Chlorine's first ionization energy is 12.97 eV.

The first ionization energy of argon is 15.76 eV.

What is the first ionization energy of potassium? It is 4.34 eV.

The first ionization energy of calcium is 6.11 eV.

What is the first ionization energy of scandium? It is 6.56 eV.

The first ionization energy of the titanium atom is 6.83 eV.

In the gas phase, vanadium has a first ionization energy of 6.75 eV as a free atom.

Chromium has a first ionization energy of 6.77 eV.

Manganese has a first ionization energy of 7.43 eV.

Tables give the first ionization energy of iron as 7.90 eV.